Simulation summary

Cu2GdO4 (space group C2/c, monoclinic) by r²SCAN+U => ΔHf -1.89 eV per atom
Np3ScRb2O12 (space group R-3m, rhombohedral) by HSE => calculated bandgap Eg for a single spin orientation 3.33 eV
dibarium ferrite (Ba2Fe2O5) (space group C2/c, monoclinic) by r²SCAN => AFM–PM transition temperature TN 621 K, magnetic transition temperature from mean-field theory (MFT) 1200 K, asymptotic Curie temperature -1180 K, bandwidth of spin-wave excitations 135 meV, maximum magnon propagation speed 48 km s⁻¹, minimum spin-wave velocity 29 km s⁻¹
PaFeGe2O8 (space group I-4m2, tetragonal) by r²SCAN+U => Fe spin moment magnitude (with SOC) 4.13 Bohr magnetons
InSbS2 (space group R-3m, rhombohedral) by r²SCAN+rVV10 => plasma frequency anisotropy ωp,mid/ωp,max along the principal axes 1, α_sol (flat surface) 52 %, T_vis (daylight, 10 nm thick film) 45 %, plasmonic figure of merit −ε′/ε″ at 633 nm 0.00, reflectivity at 633 nm 41 %, polarization-dependent reflectance difference (633 nm) 2 points
Au4Cs2AsP (space group Amm2, orthorhombic) by MACE-MPA-0+D3(BJ) (machine-learned potential) => ΔHf -0.28 eV per atom
TaSi2 (0001)/Mg2V2O7 (001) interface by r²SCAN+rVV10 => shortest interatomic distance across the interface 1.70 Å, interface dipole -0.01 eV
FeNbZr (space group Amm2, orthorhombic) by r²SCAN => stiffness matrix element C11 193 GPa, stiffness matrix element C12 96.3 GPa, stiffness matrix element C13 102 GPa, stiffness matrix element C22 202 GPa, stiffness matrix element C23 105 GPa, stiffness matrix element C33 178 GPa
Al4ZnPd5 (space group P4/mmm, tetragonal) by r²SCAN => N_4d(EF) of Pd in states/(eV·Pd atom) 0.20, N_3d(EF) of Zn in states/(eV·Zn atom) 0.007, N_3p(EF) of Al in states/(eV·Al atom) 0.30
Ga3YCaO7 (space group Cmm2, orthorhombic) by r²SCAN => energy above the convex hull 57 meV atom⁻¹, energy of cohesion 5.54 eV per atom, mass density 4.71 g/cc
WLuO4 (space group P2/c, monoclinic) by r²SCAN+U+rVV10 (remark: without LO-TO splitting) => highest phonon wavenumber at q = 0 (without LO–TO splitting) 828 cm-1
ZnV2O6 (space group Pbcn) by r²SCAN+U => bulk modulus B 162 GPa [experiment: ZnV2O6 (monoclinic ambient phase, C2/m): bulk modulus 129 GPa (300 K, high-pressure synchrotron powder XRD)]
Ca2V2O7 (100)/HfGeO4 (001) interface by r²SCAN+rVV10 => ideal work of separation 1.23 J/m², shortest interatomic distance across the interface 1.97 Å, interface dipole -0.912 eV
La3Ga3Ge (space group Imm2) by r²SCAN => D(EF) 0.61 per eV per atom
Au2Pd5Sc (space group Pbam, orthorhombic) by r²SCAN (remark: metallic, and in good metals electrons carry most of the heat) => ratio of bulk to shear moduli (K/G) 2.85, longitudinal wave speed cL 4.39 km s⁻¹, vt 2.14 km s⁻¹, vm 2.41 km s⁻¹, θ_Debye 285 K, minimum lattice contribution to the thermal conductivity 0.76 W m-1 K-1
Hg3Y (space group P6_3/mmc, hexagonal) by PBEsol + spin-orbit coupling => room-temperature resistivity 33.0 μΩ·cm
WSSe (space group P-3m1, trigonal), -1.6% biaxial strain parallel to (0001) by DFT-LDA => mean atomic volume 18.0 Å^3/atom
Bi6TeO12 (space group R-3, rhombohedral), hole carriers by HSE06 + spin-orbit coupling => S at carrier concentration 1e+18 cm⁻³ and T = 900 K 777 μV K⁻¹, S at carrier concentration 1e+19 cm⁻³ and T = 900 K 578 μV K⁻¹, S at carrier concentration 1e+20 cm⁻³ and T = 900 K 380 μV K⁻¹, S at carrier concentration 1e+21 cm⁻³ and T = 900 K 187 μV K⁻¹
Ba2NO6H3 (space group P-62m, hexagonal) by r²SCAN => largest component of the Pockels tensor 0.43 pm/V, maximum n³r 2.03 pm/V, maximum electro-optic figure of merit n³r/ε (ε along the field) 0.26 pm/V
Na2MnN4H8 (space group P2_1/c, monoclinic) by r²SCAN => nearest-neighbour bond length d(N–H) 1.02 Å, nearest-neighbour bond length d(Mn–N) 2.09 Å, nearest-neighbour bond length d(Na–N) 2.44 Å
HgNaFr2F6 (space group Fm-3m, cubic) by r²SCAN => plasma frequency ωp 0.68 eV, Fermi-surface rms average of vF 0.65 ×10⁵ m/s, product of resistivity and mean free path 79.3 ×10⁻¹⁶ Ω m², current spin polarisation P -100 %
Co2Fe (space group I4/mmm, tetragonal) by r²SCAN => ρλ figure of merit along the worst transport axis 9.06 ×10⁻¹⁶ Ω m², current spin polarisation P 64 %
Ba5Ge2Si (space group I4/mcm, tetragonal) by r²SCAN => ΔHf -0.56 eV per atom
Cu4PdCa2As3 (space group P-4m2, tetragonal) by r²SCAN => Vzz at the Ca nucleus 0.66 ×10²¹ V/m², calcium electric field gradient (EFG) asymmetry parameter 0.55, magnitude of CQ(Ca) 0.652 MHz, highest Ca NQR frequency 0.135 MHz
MgI2 (0001)/KO (111) interface by r²SCAN+rVV10 => ideal work of separation 0.164 J/m², shortest interatomic distance across the interface 3.35 Å, interface dipole 0.582 eV
calcium magnesium pyrophosphate (CaMgP2O7) (space group P-1, triclinic), temperature: 300 K by r²SCAN => percentage ratio of third-order to harmonic forces under classical thermal sampling 12, Γ_4ph as a percentage of Γ_total for heat-carrying phonons 15, coherence contribution to lattice thermal conductivity in percent 25
Al4Ga3ZnSr2 (space group P-4m2, tetragonal) by r²SCAN => unscreened free-carrier plasma energy ħω_p 4.12 eV, smallest principal value of unscreened ħω_p 1.66 eV, lowest plasmon frequency 12.96 eV, solar-weighted absorptance of an optically thick sample 42 %, T_lum (film thickness 10 nm) 15 %, hyperbolic bandwidth 0.18 eV
BiSn2Ga2 (space group P4/mbm, tetragonal) by r²SCAN-L (remark: doubtful: it includes the strain energy of another functional's geometry) => ΔHf 0.17 eV per atom
Rb4PbNp3O12 (space group Im-3m) by r²SCAN => Np spin moment magnitude (with SOC) 0.88 Bohr magnetons
Bi2CaSe4 (space group R-3m, rhombohedral), hole carriers by r²SCAN + spin-orbit coupling (remark: The undoped crystal's own electrons and holes change the coefficient by 10 μV/K or more up to 10¹⁸ per cm³ at 600 K and up to 10¹⁹ at 900 K, and the second set's often at heavier doping and lower temperature too. Those values, of which some even have their sign reversed, hang on the gap, and on giving electrons and holes the same relaxation time. r2SCAN usually makes a gap too narrow. HSE06 gives these bands a gap of 0.58 eV) => S at carrier concentration 1e+18 cm⁻³ and T = 600 K 285 μV K⁻¹, S at carrier concentration 1e+19 cm⁻³ and T = 600 K 307 μV K⁻¹, S at carrier concentration 1e+20 cm⁻³ and T = 600 K 140 μV K⁻¹
NbCrScO6 (space group P-31c, trigonal) by r²SCAN+U => electron effective mass 1.40 m_e
CoNaF3 (space group Pnma, orthorhombic), (100) surface plane, d_slab = 5.6 Å by PBEsol+U (remark: not the ground state) => largest single-site spin moment (m_max) 2.731 Bohr magnetons